Computed values

1. MgFe2Mo2O8Cl2 (space group C2/m): r²SCAN incompressibility 59 GPa
2. Cu2Ni5La4 (space group P2/m): r²SCAN ρ × λ (worst axis) 29.9 ×10⁻¹⁶ Ω m²
3. Pm-3n V3Ge(110) on Fm-3m Mg2Sn(110): r2SCAN+rVV10 (remark: this method failed a lab check: work of separation) separation work 2.69 J m⁻²
4. R-3m Sb(0001) on I4/mmm WSi2(001): r2SCAN+rVV10 separation work 1.22 J m⁻², shortest nearest-neighbor distance across the interface 2.58 Å, work function difference (Sb minus WSi2) -0.09 eV
5. In3AlBa2O8 (space group P3): GGA-PBEsol (remark: doubtful: the cell and its end members may not have kept one structure) ΔH_mix relative to BaAl2O4 (P6322) and BaIn2O4 (P6322) 12.40 meV/atom
6. TiCuKSe3 (space group P21/m): r2SCAN shifted to the HSE06 gap long-wavelength refractive index 3.08, electronic dielectric constant 9.50, refractive index n (λ = 589 nm) 3.23, double refraction at long wavelengths 0.828, Δn at 589 nm 0.749, direct optical absorption onset E_onset at 1 μm⁻¹ 0.89 eV
7. HgNaI (space group I4/mmm): r2SCAN+rVV10 theoretical band gap 0.0 eV
8. Fm-3m PbTe(110) on I-42m Zr3GeO8(101): r2SCAN+rVV10 with HSE06 band edges valence band offset Ev(PbTe) − Ev(Zr3GeO8) 3.58 eV, conduction band offset Ec(PbTe) − Ec(Zr3GeO8) -1.75 eV
9. tetragonal LaOCl (space group P4/nmm): HSE theoretical band gap 5.8 eV
10. MoWV6 (space group Amm2): r²SCAN DOS at the Fermi level (SOC included) 1.10 per eV per atom
11. InGa3AsBi3 (space group Amm2), +1% biaxial strain in the (001) plane: GGA-PBEsol lowest Γ-point phonon frequency excluding acoustic modes (imaginary reported as negative) 26.47 cm⁻¹
12. Pb2Be2P3Sb (space group C2): PET-OMat-S (machine-learned potential) lowest Γ-point phonon frequency excluding acoustic modes (imaginary reported as negative) 63.77 cm⁻¹
13. PtVNb6 (space group Pm-3): r²SCAN abs(m_spin) on V (SOC) 1.31 Bohr magnetons, total spin moment (SOC included) 1.50 μB per formula unit
14. CoRhP (space group F-43m): HSE (remark: without LO-TO splitting) top zone-centre optical mode 373 cm⁻¹
15. Sr2ZnO6H6 (space group P21/c): r²SCAN mean on-site force constant Φii of Sr 122 N/m, mean on-site force constant Φii of Zn 148 N/m, mean on-site force constant Φii of O 335 N/m, mean on-site force constant Φii of H 271 N/m
16. Al4RhRu3 (space group I4/mmm), (100) surface, 4.2 Å thick film: HISS N(E) within ~0.2 eV of EF 0.510 states/eV per atom
17. C8H6CdCl2N4 (space group Cmcm), n-type conduction: r2SCAN+SOC max. power factor/τ (T = 300 K) 7.4 ×10¹⁰ W/(m K² s), max. power factor/τ (T = 600 K) 11 ×10¹⁰ W/(m K² s), max. power factor/τ (T = 900 K) 12 ×10¹⁰ W/(m K² s)
18. Rb2SiSeS2 (space group C2/m): r2SCAN+rVV10 volume per atom 30 A^3/atom
19. RuTiSr2O6 (space group Fm-3m): r²SCAN elastic constant C11 356 GPa, elastic constant C12 111 GPa, elastic constant C44 94.8 GPa
20. UPbAgS4 (space group Imma): r2SCAN+rVV10 shifted to the HSE06 gap theoretical onset energy in excess of the band gap Eg 0.10 eV, direct optical absorption onset E_onset at 10 μm⁻¹ 1.84 eV, linear absorption coefficient (direct transitions, 589 nm) 19 per μm, η_max of an ideal 0.5 μm thick solar cell (direct transitions only) 29.9 %
21. VLaO3 (space group Imma): HSE total magnetic moment per atom 0.4 μB/atom
22. Na5P3O10 (space group C2/c): r2SCAN shifted to the HSE06 gap long-wavelength refractive index 1.50, electronic dielectric constant 2.25, refractive index n (λ = 589 nm) 1.51, double refraction at long wavelengths 0.014, Δn at 589 nm 0.015, Abbe number Vd 77 [experiment: Na5P3O10 (β): refractive index 1.502 (at 589 nm, greatest principal value)]
23. SnGa3Zn3 (space group P63/mmc): r²SCAN unscreened free-electron (Drude) plasma energy 6.95 eV, minimum Drude plasma frequency over polarization directions 6.36 eV, energy of the lowest plasmon mode 13.21 eV, Q_LSP (−ε′/ε″) at 633 nm 1.5, αs (opaque sample) 16 %, fraction of daylight transmitted by a 10-nm-thick film 9 %
24. In3Zr3Sc2 (space group Pmmm): r²SCAN scandium electric field gradient (Vzz) 1.79 ×10²¹ V/m², Sc quadrupolar asymmetry parameter ηQ 0.82, size of the Sc NMR quadrupolar coupling CQ 9.52 MHz, highest nuclear quadrupole resonance frequency of scandium 1.89 MHz
25. SnFeLi2O4 (space group C2/c): r2SCAN+U spacing between the uppermost valence band and the next one of like spin 0.00 eV
26. ZrBiO4 (space group P-1): r²SCAN Pugh ratio (K/G) 2.72, longitudinal sound velocity 4.77 km s⁻¹, shear sound velocity 2.37 km s⁻¹, Debye sound velocity vD 2.66 km s⁻¹, Debye temperature 335 K, minimum lattice thermal conductivity 0.94 W m⁻¹ K⁻¹
27. Sn3GeO8 (space group Immm), (001) surface: r2SCAN+rVV10 (remark: about 0.3 eV more on a face of like energy) surface EA (semi-local DFT) 6.42 eV, surface ionization energy (IE) calculated with a semilocal XC functional 7.88 eV
28. Al3B2Sb5 (space group I-4m2), (001) in-plane biaxial strain of -1.5%: HSE theoretical band gap 0.8 eV
29. ZnSb2O6 (space group P-31m): DFT-LDA volume per atom 11 A^3/atom [experiment: ZnSb2O6 (P42/mnm): volume 11.19 Å³/atom (diffraction)]
30. MnNiBa2ClF7 (space group P21/m): r2SCAN+U electron effective mass along the b axis 11 m0, electron effective mass along a direction 5° from the reciprocal axis c* 16 m0, me* (5° from [100]) 37 m0
31. NiYGe (space group Pnma): r²SCAN total magnetic moment per atom 0.0 μB/atom
32. ThNa2K2Se4 (space group C2/m): r2SCAN+rVV10 energy above hull (E_hull) 56 meV/atom, atomization energy per atom 3.96 eV atom⁻¹, density ρ 3.76 g/cm3, formation enthalpy with spin-orbit coupling -1.596 eV atom⁻¹